r²SCAN predicts that ScFeCo2C (space group P4/mmm) has a bulk modulus K of 166 GPa.
r²SCAN gives Y2NiRuAl4 (space group No. 38) a bulk modulus K of 94 GPa.
r²SCAN gives DyIr2B2 (space group No. 70) a bulk modulus K of 212 GPa.
PET-MAD-S 1.6 (machine-learned potential) gives PdPtCl6 (space group No. 148) a bulk modulus K of 45 GPa.
r2SCAN+rVV10 gives NiIn2Te4 (space group R-3m) a bulk modulus K of 29 GPa.
r²SCAN gives FeCo6Ni5 (space group No. 71) a bulk modulus K of 212 GPa.
MACE-MPA-0 (machine-learned potential) gives MnAg3Zn4 (space group No. 123) a bulk modulus K of 82 GPa.
r²SCAN gives TiRhGe (space group No. 62) a bulk modulus K of 183 GPa.
Measurements on MoP2 (Cmc21) find a bulk modulus of 238 GPa (equation-of-state fit to compression data). r²SCAN predicts that MoP2 (space group Cmc21) has a bulk modulus K of 182 GPa.
PET-OMat-S (machine-learned potential) predicts that HfTiLiCuSn4 (space group No. 25) has a bulk modulus K of 81 GPa.
r²SCAN predicts that Co3ZnAl2 (space group P4/mmm) has a bulk modulus K of 149 GPa.
r²SCAN gives HfNbO4 (space group I41md) a bulk modulus K of 231 GPa.
GGA-PBEsol predicts that Ba2ZnSn (space group No. 11) has a bulk modulus K of 23 GPa.
r²SCAN predicts that Sr2Cu5F14 (space group No. 15) has a bulk modulus K of 68 GPa.
r²SCAN gives LaYCu3 (space group No. 63) a bulk modulus K of 71 GPa.
r²SCAN predicts that La3Zn3Ga2 (space group No. 63) has a bulk modulus K of 54 GPa.